Calculated properties

Within r2SCAN meta-GGA, Sr3In4Ga2 (010) (C2/m) (9.7 Å slab) is found to have a surface energy of 0.75 J/m².

Within HSE06 hybrid DFT, a random alloy of AlP0.109Sb0.891 (F-43m) is found to have a computed band gap with spin-orbit coupling of 1.52 eV, a least direct gap at the points calculated of 2.96 eV and a computed gap bowing of 1.32 eV.

A random alloy of Sb0.25Bi0.75O2 (C2/c) was studied in r2SCAN meta-GGA, where its volume equals 14.0 Å³ per atom.

Sc vacancy in ScI3 (R-3) (in the growth that favours it most) was studied in r²SCAN+rVV10 with HSE06 band edges, where its formation energy with Fermi level at valence band top (charge +1) equals 4.27 eV, its formation energy with Fermi level at valence band top (charge 0) equals 5.14 eV, its formation energy with Fermi level at valence band top (charge -2) equals 7.07 eV and its formation energy with Fermi level at valence band top (charge -3) equals 8.97 eV.

Within r2SCAN meta-GGA, TiGe (Cmcm) is found to have an elastic constant (C11) of 178 GPa, an elastic constant (C12) of 87.3 GPa, an elastic constant (C13) of 105 GPa, an elastic constant (C22) of 278 GPa, an elastic constant (C23) of 71.1 GPa and an elastic constant (C33) of 230 GPa.

Within revTPSS, ordered Cs0.5Rb0.5Au (110) (Amm2) (12.1 Å slab) (remark: doubtful: it includes the strain energy of another functional's geometry) is found to have a surface energy of 0.16 J/m².

CrSBr (Pmmn) was studied in r²SCAN+rVV10, where its shear modulus equals 25.6 GPa, its Young's modulus equals 61.2 GPa, its Poisson ratio equals 0.19, its density equals 4.09 g/cm³, its hydrostatic bulk modulus equals 22.6 GPa and its universal anisotropy index equals 3.3. As measured, CrSBr (Pmmn) has a density of 4.148 g/cm³ (single crystal, 100 K, single-crystal XRD) and a bulk modulus of 17.1 GPa (with a fitted pressure derivative of 12.6, at room temperature, by x-ray diffraction under pressure, on a powder).

Within r2SCAN meta-GGA, Ca3MgO (Pm-3m) is found to have a nearest neighbours (Ca–O) of 2.48 Å and a nearest neighbours (Ca–Mg) of 3.51 Å.

MgCdHgZnO4 (Cm) was studied in r2SCAN meta-GGA (remark: doubtful: the gap is so narrow that the bands may be inverted), where its electron effective mass equals 0.09 electron masses.

ZnNiP2O7 (P-1) was studied in r²SCAN+U, where its energy above hull equals 16 meV/atom and its density equals 4.14 g/cm³.

Within r2SCAN meta-GGA, AgZnInTe3 (C222) is found to have a magnetic moment of 0.00 μB per atom.

BaAl4S7 (100) (Pmn21) was studied in r2SCAN meta-GGA, where its surface energy equals 0.59 J/m².

K2ThMo3O12 (C2/c) was studied in r2SCAN meta-GGA, where its elastic constant (C11) equals 79.4 GPa, its elastic constant (C12) equals 28.9 GPa, its elastic constant (C13) equals 22.6 GPa, its elastic constant (C22) equals 53.5 GPa, its elastic constant (C23) equals 20.8 GPa and its elastic constant (C33) equals 83.5 GPa.

Within HSE06 hybrid DFT, Cl vacancy in tetragonal BiOCl (P4/nmm) (remark: further charges may be stable) is found to have a transition level above valence band (+1/-1) of 3.39 eV and a transition level below conduction band (+1/-1) of 0.19 eV.

La6ZnBi2 (P-62m) was studied in HSE06 hybrid DFT, where its computed band gap equals 0.00 eV.

marcasite-type RuAs2 (Pnnm) was studied in r2SCAN meta-GGA, where its percent change of axes for 1 percent of volume (a) equals 0.24, its percent change of axes for 1 percent of volume (b) equals 0.29 and its percent change of axes for 1 percent of volume (c) equals 0.46.